BaGeO₂S (Cmcm) by HSE06 -> calculated minimum direct band gap 4.19 eV, calculated band-gap energy (incl. SOC) 4.17 eV
AuLaBaSeS₂ (Cmcm) by HSE06 -> calculated minimum direct band gap 2.55 eV, calculated band-gap energy (incl. SOC) 2.40 eV, calculated minimum direct band gap with spin-orbit coupling 2.52 eV
Be₈BaAs₆ (R3̄) by HSE06 -> calculated minimum direct band gap 1.52 eV, calculated band-gap energy (incl. SOC) 0.74 eV, calculated minimum direct band gap with spin-orbit coupling 1.51 eV
Cs2Rb2ZnP2 (R-3m) by r2SCAN+rVV10 -> calculated minimum direct band gap 1.28 eV
YCu2ScTe4 (P2/m) by HSE06 -> calculated minimum direct band gap 1.15 eV, calculated band-gap energy (incl. SOC) 0.49 eV, calculated minimum direct band gap with spin-orbit coupling 0.91 eV
cubic CsSnCl3 (Pm-3m) by PBE0 -> calculated minimum direct band gap 1.95 eV [experiment: band gap = 2.83 eV (cubic perovskite, powder, 300 K, UV-visible diffuse reflectance)]
NaKB₂Cl₈ (R3̄) by HSE06 -> calculated minimum direct band gap 7.49 eV, calculated band-gap energy (incl. SOC) 7.46 eV
Cd2TiGeO6 (P21/c) by HSE06 -> calculated minimum direct band gap 3.60 eV, calculated band-gap energy (incl. SOC) 3.60 eV
MgSrBaAsP (Cmc2₁) by HSE06 -> calculated minimum direct band gap 1.97 eV, calculated band-gap energy (incl. SOC) 1.83 eV
Li2NiGaO4 (P2/m) by HSE06 -> calculated minimum direct band gap 2.23 eV
LiKTe (P4/nmm) by GW (G0W0 from r2SCAN) -> calculated minimum direct band gap 4.30 eV, quasiparticle renormalization factor Z at the VBM 0.79, QP renormalization factor Z_CBM 0.82, calculated band-gap energy (incl. SOC) 4.05 eV, calculated minimum direct band gap with spin-orbit coupling 4.05 eV
Cd₂KCs₃Br₈ (P3̄m1) by HSE06 -> calculated minimum direct band gap 4.67 eV, calculated band-gap energy (incl. SOC) 4.50 eV, calculated minimum direct band gap with spin-orbit coupling 4.50 eV
Bi3O4Cl (C2/c), on the r2SCAN structure by DD-r2SCANH with spin-orbit coupling -> calculated minimum direct band gap 4.03 eV
Ce2AuS4 (C2/m) by HSE06 -> calculated minimum direct band gap 1.08 eV
Al₅AgTe₈ (P4̄2m) by HSE06 -> calculated minimum direct band gap 1.69 eV, calculated band-gap energy (incl. SOC) 1.63 eV, calculated minimum direct band gap with spin-orbit coupling 1.66 eV
Rb2NiCrS4 (Fddd) by HSE06 -> calculated minimum direct band gap 1.21 eV
Na₅SiP₃ (P2₁/c) by HSE06 -> calculated minimum direct band gap 2.09 eV, calculated band-gap energy (incl. SOC) 2.03 eV
CH₃Cl₃Sn (Pnma) by HSE06 -> calculated minimum direct band gap 5.08 eV, calculated band-gap energy (incl. SOC) 5.07 eV, calculated minimum direct band gap with spin-orbit coupling 5.07 eV
davanite (TiK₂Si₆O₁₅) by HSE06 -> calculated minimum direct band gap 5.32 eV, calculated band-gap energy (incl. SOC) 5.27 eV
C₂H₁₀N₂Nd₂O₁₆S₄ (P1̄) by HSE06 (remark: 4f levels left out) -> calculated minimum direct band gap 7.70 eV
GeAs2S (Pmn21) by HSE06 -> calculated minimum direct band gap 0.95 eV
GaCa₄NaAs₂Te₃ (P2₁/c) by HSE06 -> calculated minimum direct band gap 1.98 eV, calculated band-gap energy (incl. SOC) 1.78 eV
ZnMg₂P₂ (P3m1) by HSE06 -> calculated minimum direct band gap 2.24 eV
K₉HC₁₃O(OH)₈ (P1) by HSE06 -> calculated minimum direct band gap 0.58 eV